Calculated properties

Compound  Space group  Theory  Remark  Result  measured
interface of PbTiO3 with PbTi0.75Hf0.25O3 on a (001) PbTiO3 substrate  -  a dielectric-dependent hybrid + spin-orbit coupling  this method failed a lab check: barrier for electrons  conduction band offset ΔEc (positive if lower in the first layer) 0.026 eV  -
Fe6CoPt5  No. 71  DFT-r2SCAN  -  Fe-site μ_spin magnitude (incl. SOC) 3.25 Bohr magnetons; Co-site μ_spin magnitude (incl. SOC) 1.93 Bohr magnetons; Pt-site μ_spin magnitude (incl. SOC) 0.41 Bohr magnetons; net spin magnetisation including spin-orbit coupling 22.62 μB per formula unit  -
Sc3NiAl3Si2  P-62m  DFT-HSE06  -  DOS within ~0.2 eV of EF 0.331 states/eV per atom  -
NpIr2  Fd-3m  DFT (LDA)  -  magnetic moment 1.05 μB/atom  -
indium(II) telluride-I  -  HISS  -  theoretical energy gap 0.45 eV  band gap = 0.4 eV (tetragonal TlSe-type, 77 K, scanning tunnelling spectroscopy)
Eu4MgC3P2  No. 5  DFT-r2SCAN  -  shear modulus of elasticity 30 GPa; modulus of elasticity 78 GPa  -
ordered Ge0.4375Si0.5625  No. 1  HSE06 + spin-orbit coupling  -  intrinsic Seebeck coefficient at 600 K with DOS scattering 346 μV/K; intrinsic Seebeck coefficient at 900 K with DOS scattering 205 μV/K  -
CoH6C4O6  No. 14  r²SCAN+U+rVV10  -  largest atomic magnetic moment 2.61 Bohr magnetons; μ_0M_s 0.00 T; energy of the lowest non-ferromagnetic order relative to the ferromagnetic state -7 meV per magnetic atom  -